Calculated properties

Task: estimate the HSE06 result for Sr5Mn3O12F (P63/m, #176).
Answer: maximum absolute local magnetic moment on Mn (atomic-sphere integration) 1.57 Bohr magnetons

Task: estimate the PET-MAD-S 1.6 (machine-learned potential) result for InGaAl3Sb5 (Imm2, #44).
Answer: formation energy from the elements -0.24 eV/atom

Q: What does r2SCAN+rVV10 give for GaSe (P-6m2) (at 300 K)?
A: The lattice thermal conductivity κ_L in the a direction is 26 W/(m·K), the lattice thermal conductivity along [010] is 26 W/(m·K) and the LTC along the c-axis is 1.7 W/(m·K).
In experiments on GaSe (P-6m2), the thermal conductivity is 16.2 W/(m K) (single crystal, in the basal plane, 300 K, read from curves of Guseinov & Rasulov 1966) and the thermal conductivity is 2 W/(m K) (single crystal, along c, 300 K, read from curves of Guseinov & Rasulov 1966).

Task: estimate the Vashishta (force field) result for wurtzite InP (P63mc) (+4.5% shear strain between [11-20] and [0001]).
Answer: strain energy 4.403 meV/atom and stress in shear 1.120 GPa

Task: estimate the r2SCAN+rVV10 result for Ca3V2O8 (R-3m, #166).
Answer: magnetic moment per atom 0.00 μ_B/atom

Task: estimate the r2SCAN+rVV10 result for RbTaS3 (P21/m, #11).
Answer: energy separation between the two highest valence bands 0.19 eV

Task: estimate the r2SCAN result for CuAlO(AsO4) (P21/c, #14).
Answer: specific heat at constant volume at 298 K 0.565 J/(g K)

Task: estimate the r2SCAN result for the (100) surface of Ba3Ti2O7 (I4/mmm, #139) (terminated by Ba3Ti2O7 over Ba3Ti2O7).
Answer: occupied surface-state energy referenced to the valence band top 1.05 eV and isotropic part of the surface stress tensor (positive for tension) 2.0 N/m

Q: What does PBEsol give for NaRb2TlBr6 (R-3, #148) (on the lattice of NaRb2TlCl6)?
A: The relative permittivity ε_r (electronic contribution, averaged over directions) is 4.085 and the n_∞ (orientational average) is 2.021.

Task: estimate the r2SCAN result for Ba3SrAg4S6 (Cm, #8).
Answer: volume per atom 25.2 A^3/atom

Q: What does r2SCAN give for Ca3In2P4 (Pnnm) (at 300 K)?
A: The median heat-carrier speed in the most thermally conductive direction is 2.5 km s⁻¹ and the median phonon scattering time for heat-carrying modes in the direction of best heat conduction is 8.0 ps.

Task: estimate the PBEsol result for Ru at the Ir position in Ba3Ir4Ge4 (I-42m, #121) (1 in 12).
Answer: near-Fermi-level density of states (DOS, window half-width ≈ 0.4 eV) 0.554 states/eV per atom

Task: estimate the r2SCAN with spin–orbit coupling result for electrons in the conduction band of ZrGe2O6 (C2/c, #15).
Answer: S at carrier concentration 1e+18 cm⁻³ and T = 900 K -675 uV/K, S at carrier concentration 1e+19 cm⁻³ and T = 900 K -477 uV/K, S at carrier concentration 1e+20 cm⁻³ and T = 900 K -282 uV/K and S at carrier concentration 1e+21 cm⁻³ and T = 900 K -100 uV/K

Task: estimate the r2SCAN result for Ti5Mo4Pd (P4/mmm, #123).
Answer: optical dielectric constant (real part, 633 nm) -4.6 and imaginary part of the dielectric constant at a wavelength of 633 nm 19

Task: estimate the r2SCAN result for Sc6CoSb2 (P-62m, #189).
Answer: density of states at the Fermi level 0.60 per eV per atom

Q: What does r2SCAN give for Zr8N7 (C2/m, #12)?
A: The number of 4d electrons per zirconium atom in filled states is 2.5, the mean energy of the filled zirconium 4d states measured from the Fermi level is -3.81 eV, the number of 2p electrons per nitrogen atom in filled states is 4.1 and the mean energy of the filled nitrogen 2p states measured from the Fermi level is -5.37 eV.

Task: estimate the Eliashberg theory (on r2SCAN's linear response, with PBEsol's spin-orbit correction) result for HfZrCu (C2/m, #12).
Answer: electronic heat capacity coefficient calculated with r2SCAN, after any correction for spin-orbit interaction 4.74 mJ/(mol K²), superconducting transition temperature from anisotropic Eliashberg theory in r2SCAN, including any correction for spin-orbit coupling 0.2 K, λ_ep (r2SCAN, with any SOC correction) 0.36, r2SCAN superconducting transition temperature from isotropic Eliashberg theory including any spin-orbit correction 0.0 K, λ_ep⟨(ħω)²⟩ 78 meV² and logarithmic average phonon frequency ω_log in r2SCAN, including any spin-orbit correction 11.9 meV

Task: estimate the r2SCAN+rVV10 result for Ir(001) bonded to NaTaO3(001) (remark: this method failed a lab check: a work of adhesion's change between two substrates).
Answer: ideal work of separation 1.61 J m⁻², adhesion work (no more than twice the surface energy of the metal) 1.61 J m⁻² and contact angle 123 degrees

Task: estimate the SevenNet-l3i5 (machine-learned potential) result for Sn5C4O (R-3m, #166).
Answer: volume per atom 14.3 A^3/atom

Task: estimate the r2SCAN result for Ce3Cd2As6 (P-1, #2).
Answer: mean energy of the filled arsenic 4s states measured from the Fermi level -10.67 eV, number of 4p electrons per arsenic atom in filled states 3.7 and mean energy of the filled arsenic 4p states measured from the Fermi level -2.69 eV

Task: estimate the r2SCAN+rVV10 result for Fr2GaCl5 (I4mm).
Answer: energy separation between the two highest valence bands 0.29 eV

Task: estimate the r2SCAN+rVV10 result for CsTlIn2I8 (R-3, #148).
Answer: volume per atom 45.9 A^3/atom

Task: estimate the r2SCAN result for Sr2MnN3 (P-1).
Answer: splitting between the top valence band and the next same-spin band 0.87 eV

Q: What does r2SCAN give for TiPd5Cu2 (Pbam, #55)?
A: The volume per atom is 14.1 A^3/atom.

Q: What does r2SCAN give for Co5Ir (C2/m)?
A: The smallest cobalt–cobalt separation d_min is 2.47 angstrom and the minimum cobalt–iridium bond distance d_min is 2.55 angstrom.

Q: What does r2SCAN give for Sr2Cu4Zn5 (C2/m, #12)?
A: The main component V_zz of the EFG tensor at Sr is 3.98 ×10²¹ V/m², the electric field gradient asymmetry η at the strontium nucleus is 0.22, the absolute value of the nuclear quadrupole coupling constant of strontium is 29.3 MHz and the highest Sr NQR frequency is 4.87 MHz.

Q: What does r2SCAN with spin–orbit coupling give for Cu2CdGeTe3S (Cm, #8) (remark: The undoped crystal's own electrons and holes change the coefficient by 10 μV/K or more up to 10¹⁸ per cm³ at 300 K, up to 10¹⁹ at 600 K and up to 10²⁰ at 900 K, and the second set's often at heavier doping and lower temperature too. Those values, of which some even have their sign reversed, hang on the gap, and on giving electrons and holes the same relaxation time. r2SCAN usually makes a gap too narrow. HSE06 gives these bands a gap of 0.66 eV)?
A: The intrinsic Seebeck coefficient along the direction of highest electrical conductivity at room temperature is 102 uV/K, the intrinsic Seebeck coefficient along the direction of highest electrical conductivity at 600 K is 25 uV/K, the intrinsic Seebeck coefficient along the direction of highest electrical conductivity at 900 K is -1 uV/K, the Seebeck coeff. (intrinsic, 2nd most conductive direction, 300 K) is -211 uV/K, the Seebeck coeff. (intrinsic, 2nd most conductive direction, 600 K) is -119 uV/K and the Seebeck coeff. (intrinsic, 2nd most conductive direction, 900 K) is -71 uV/K.

Task: estimate the r2SCAN result for SrCaZn3 (Cmcm).
Answer: free-carrier plasma frequency 4.41 eV, v_F,rms 5.12 ×10⁵ m/s, ρ_0λ product 14.6 ×10⁻¹⁶ Ω m², plasma frequency along the direction where it is lowest 3.65 eV, maximum plasma energy ħω_p 5.03 eV and ρ × λ (best axis) 11.5 ×10⁻¹⁶ Ω m²

Task: estimate the r2SCAN shifted to the HSE06 gap result for double perovskite Ca2ScSbO6.
Answer: photon energy hν at the 1 per micron onset of direct absorption 6.20 eV, computed absorption onset relative to the band gap 0.42 eV, photon energy hν at the 10 per micron onset of direct absorption 6.51 eV, direct absorption coefficient at 589 nm 0.00 per μm and theoretical maximum power conversion efficiency of a 0.5 μm thick solar cell from direct absorption 0.0 %

Q: What does HSE06 give for ZnInAlO4 (Cmcm, #63)?
A: The magnetic moment per atom is 0.00 μ_B/atom.

Q: What does r2SCAN with HSE06 band edges give for NiAs2 on SiGe(110) (remark: this method failed its lab check)?
A: The electron barrier height is 0.72 eV and the hole barrier height is 0.32 eV.

Task: estimate the HSE06 result for ScGaI (P-3m1, #164).
Answer: computed band gap 0.00 eV